Simulation summary

1. LiNb3O8 (space group P21/c): HSE06 hybrid DFT ΔEf -2.72 eV atom⁻¹
2. cubic MgNi4Sb (magnesium nickel antimonide) (space group #216): r2SCAN meta-GGA Ni 3d PDOS at EF (states/eV/Ni atom) 0.83, Sb 5s PDOS at EF (states/eV/Sb atom) 0.059, Sb 5p PDOS at EF (states/eV/Sb atom) 0.44
3. orthorhombic Co2Ni4N (cobalt nickel nitride) (space group #65): r2SCAN meta-GGA magnetization M 0.00 μB/atom
4. rhombohedral MgFeF6 (magnesium iron fluoride) (space group #148), +2.4% biaxial strain in the (0001) plane: DFT (PBEsol) frequency of the lowest Γ-point optical mode (negative values denote imaginary frequencies) -159.2 cm-1
5. monoclinic Sr2Bi2O2Te3 (space group #12), (010) surface plane, 4.2 Å film: HISS+SOC computed direct gap Eg,dir 2.130 eV
6. cubic ZnHfF6 (zinc hafnium fluoride) (space group #225): r2SCAN meta-GGA shear modulus 34.2 GPa, E 91.4 GPa, ν 0.33, volumetric mass density 4.59 g/cm3, bulk modulus −V(∂P/∂V) 92.0 GPa, AU 2.9
7. monoclinic Ga3Al2NP4 (space group #8), (010) surface plane, 3.7 Å film: HISS computed E_gap 3.42 eV
8. rhombohedral In2Se2S (space group #160): HSE06 hybrid DFT computed direct gap Eg^dir 1.62 eV, computed Eg (with SOC) 1.45 eV
9. monoclinic CsKCd2SPo2 (space group #8), +1.2% biaxial strain in the (001) plane: r2SCAN meta-GGA frequency of the lowest Γ-point optical mode (negative values denote imaginary frequencies) 40.09 cm-1
10. hexagonal ScMoB4 (scandium molybdenum boride) (space group #191): r2SCAN meta-GGA number of electrons in occupied 3d states per Sc atom 2.0, centroid of the occupied Sc 3d PDOS (EF = 0) -3.37 eV, number of electrons in occupied 4d states per Mo atom 5.0, centroid of the occupied Mo 4d PDOS (EF = 0) -4.36 eV, number of electrons in occupied 2p states per B atom 2.5, centroid of the occupied B 2p PDOS (EF = 0) -5.55 eV
11. cubic aluminum fluoride: r2SCAN meta-GGA convex hull distance ΔE_hull 10 meV/atom, E_coh 5.42 eV atom⁻¹, volumetric mass density 3.00 g/cm3; vs experiment: AlF3 (R-3c): cohesive energy = 2067.5 kJ/mol (298.15 K, enthalpy of atomisation at 298 K), density = 3.197 g/cm³ (293 K)
12. monoclinic ordered Sb2Se1.5Te1.5 (space group #8): M06-HF computed direct gap Eg,dir 4.027 eV
13. Zn2Si2SbAs3 (space group C2), (11-1) surface, ending in ZnAs over SiAs, from the bulk band edges: r2SCAN meta-GGA E_vac − E_VBM 5.03 eV
14. V4GaSnN2 (space group P-6m2): r2SCAN meta-GGA magnetization M 0.00 μB/atom
15. monoclinic CaSn3S4 (calcium tin sulfide) (space group #6): r²SCAN and r²SCAN+rVV10 max. EO coefficient rij 10.9 pm/V, max. electro-optic FOM (n³r) 572 pm/V, highest n³r normalized by the relative permittivity in the field direction 13.7 pm/V
16. tetragonal Nb-Rh-Pt compound NbRh2Pt (space group #123): r2SCAN meta-GGA reflectivity (450 nm) 66 %, reflectivity (550 nm) 63 %, reflectivity (633 nm) 64 %, reflectivity (650 nm) 65 %
17. cubic Tl2AgIrCl6 (thallium silver iridium chloride) (space group #225): r²SCAN+rVV10 average Bader volume per Tl atom 30.7 Å³, average Bader volume per Ag atom 16.8 Å³, average Bader volume per Ir atom 14.7 Å³, average Bader volume per Cl atom 25.3 Å³
18. CuAu-ordered InGaP2 (space group P-4m2): HSE06 hybrid DFT computed direct gap Eg^dir 1.75 eV, computed Eg (with SOC) 1.72 eV, volumetric mass density 4.46 g/cm3, formation energy with respect to competing phases 28 meV/atom; vs experiment: Ga0.5In0.5P (alloy, F-43m): band gap = 1.9 eV (298 K, direct, random alloy (disordered Ga/In)); InGaP2 (alloy, F-43m): band gap = 1.9 eV (295 K)
19. orthorhombic CaSn4Te5 (calcium tin telluride) (space group #71): r²SCAN+rVV10 and r²SCAN hole Fröhlich coupling constant 0.279, hole-polaron binding energy Eb 4.0 meV, hole effective mass including the polaron correction 0.074 m_e, average LO phonon energy 14 meV
20. trigonal Ge5Si7 (space group #156): HISS computed direct gap Eg,dir 1.899 eV
21. hexagonal Zr-Co-Bi compound Zr6CoBi2 (space group #189): r2SCAN meta-GGA reflectance dip wavelength 450 nm, reflectance at the dip 44 %
22. cubic NaBa2AgH6 (sodium barium silver hydride) (space group #225): r2SCAN meta-GGA energy offset between the first and second valence bands 1.91 eV
23. tetragonal CdSnAs2(110)/cubic PbSe(110) heterostructure: r²SCAN+rVV10 with HSE06 band edges band offset VBM(CdSnAs2) − VBM(PbSe) -0.0494 eV
24. 2H-MoS2 (space group P63/mmc), Ta on Mo's site: r²SCAN+rVV10 with HSE06 band edges (0/-1) thermodynamic transition level above the valence band edge 0.09 eV